First-principles data

Compound & Space group & Case & Functional & Remark & Result & experiment \\
\hline
trigonal VMoSSe3 & P3m1 & in the unit cell of NbMoSSe3 & HSE06+D3(BJ) & - & largest spin moment on one atom 1.188 μB & - \\
VSeCl & C2/m & on the lattice of VSCl & r2SCAN+D3(BJ) & - & largest spin moment on one atom 1.928 μB & - \\
MnZnMo$_{2}$O$_{8}$ & P2 & 1 + 1 superlattice & DFT (LDA) & - & largest spin moment on one atom 4.228 μB & - \\
CoSi$_{2}$N$_{2}$S$_{2}$ & C2/m & at 2 GPa & HSEsol & - & largest spin moment on one atom 1.043 μB & - \\
Sr$_{3}$Fe$_{3}$Si$_{2}$SbO$_{14}$ & P321 & spins 120° order & DFT-PBEsol & - & largest spin moment on one atom 3.531 μB; energy relative to the parallel start -53.79 meV per Fe atom & Sr3Fe3Si2SbO14 (P321): ordered moment = 4.31 μB (for Fe, 1.8 K, neutron powder diffraction) \\
Mg2RuFeO6 & R3 & R3 order with 100% unlike pairs & MGGAC & doubtful: the result may owe much to the strain of another method's geometry & largest spin moment on one atom 4.152 μB & - \\
LiCrTe$_{2}$ & P$\bar{3}$m1 & spins 120° spiral & DFT (LDA) & - & largest spin moment on one atom 2.996 μB; energy relative to the parallel start -1.772 meV per Cr atom & LiCrTe2 (P-3m1): ordered moment = 2.36 μB (for Cr, 4 K, neutron powder diffraction) \\
MgIrF$_{6}$ & R$\bar{3}$ & - & DFT-HSE06 & - & largest spin moment on one atom 0.629 μB & - \\
KCr$_{3}$O$_{8}$ & P$\bar{1}$ & - & PBEsol+U & - & largest spin moment on one atom 2.756 μB & - \\
FeAuF$_{6}$ & R$\bar{3}$ & +1.6% biaxial strain in the (10-10) plane & r2SCAN+rVV10 & - & largest spin moment on one atom 4.003 μB; energy relative to the unstrained cell 1.443 meV/atom; mean in-plane stress, positive in tension 1.144 GPa & - \\
K2MnHgCl6 & P-1 & - & DFT-HSE06 & not the ground state & largest spin moment on one atom 4.583 μB & - \\
Mn$_{3}$WO$_{6}$ & R$\bar{3}$ & -1.5% uniaxial strain along [11-20] & Hartree-Fock & not the ground state & largest spin moment on one atom 4.729 μB & unstrained Mn3WO6 (Ni3TeO6-type, R3): ordered moment = 4.2 μB (for Mn, 5 K, neutron powder diffraction) \\
Na$_{3}$Mn$_{2}$BiO$_{6}$ & C2 & +2.25% biaxial strain in the (001) plane, other dimensions held & DFT-r2SCAN & - & largest spin moment on one atom 3.687 μB; energy relative to the unstrained cell 9.912 meV/atom; mean in-plane stress, positive in tension 5.659 GPa & - \\
(10$\bar{1}$1)-oriented NaMnCl$_{3}$ surface & R$\bar{3}$ & 21.6 Å film & DFT-HSE06 & - & largest spin moment on one atom 4.626 μB & - \\
Li$_{2}$MnBr$_{5}$ & Cm & - & mBEEF & - & largest spin moment on one atom 3.913 μB & - \\
Ca2MnI6 & R-3 & sheet, 2 layers & PBEsol+SOC & - & largest spin moment on one atom 4.363 μB; largest orbital moment on one atom, in size 0.024 μB & - \\
KRuO$_{3}$ & P2$_{1}$/c & -0.5% biaxial strain in the (001) plane & r2SCAN+D3(BJ)-ATM & - & largest spin moment on one atom 0.485 μB & - \\
InNbO$_{3}$ & - & neutral Nb monovacancy in a sheet, 30-atom cell & DFT-PBEsol & doubtful: differences from other cells or methods may come from unequal k-meshes, smearings or other settings & largest spin moment on one atom 0.156 μB & - \\
Li4CrFe3O8 & P2/m & - & DFT-r2SCAN & - & largest spin moment on one atom 4.109 μB & - \\
Cs4IrS4 & C2/m & +1.5% uniaxial strain along [100] & revPBE0 & not the ground state & largest spin moment on one atom 1.498 μB & - \\
TbTaO4 & C2/c & - & DFT-HSE06 & - & largest spin moment on one atom 5.916 μB & ordered moment = 7.5 μB (monoclinic fergusonite (M), for Tb, 1.5 K, powder neutron diffraction) \\
CeTeCl & - & slab cut parallel to the (001) plane, about 8 Å thick, with S for the outermost Te & DFT-HSE06 & - & largest spin moment on one atom 0.993 μB & - \\
SrFeRuO6 & P-31m & - & DFT-r2SCAN & doubtful: two programs disagree under PBEsol & largest spin moment on one atom 2.464 μB; energy relative to the P312 order 28.53 meV/atom & - \\
LiFeI$_{4}$ & I$\bar{4}$ & - & TASK & - & largest spin moment on one atom 3.855 μB & - \\